First-principles data

* Bi$_{2}$InNbO$_{7}$ in Imma, pH: 7: a Pourbaix diagram (r2SCAN, with tabulated energies of ions and oxides) Gibbs free energy relative to the stable Pourbaix phases at 1.23 V and pH 7 0.07 eV atom⁻¹, proportion of atoms other than O and H forming aqueous or gaseous species at 1.23 V and pH 7 0.00 %, PBR based on oxygen-containing solid products (pH 7, 1.23 V) 1.2
* La23RuO24(O2)12 in Pm, pH: 7: a Pourbaix diagram (r2SCAN, with tabulated energies of ions and oxides) Gibbs free energy relative to the stable Pourbaix phases at 1.23 V and pH 7 0.35 eV atom⁻¹, proportion of atoms other than O and H forming aqueous or gaseous species at 1.23 V and pH 7 96 %, PBR based on oxygen-containing solid products (pH 7, 1.23 V) 0.0
* Hf$_{2}$BeAl$_{3}$ in R$\bar{3}$m, pH: 7: a Pourbaix diagram (r2SCAN, with tabulated energies of ions and oxides) Gibbs free energy relative to the stable Pourbaix phases at 1.23 V and pH 7 8.43 eV atom⁻¹, proportion of atoms other than O and H forming aqueous or gaseous species at 1.23 V and pH 7 0.00 %, PBR based on oxygen-containing solid products (pH 7, 1.23 V) 1.8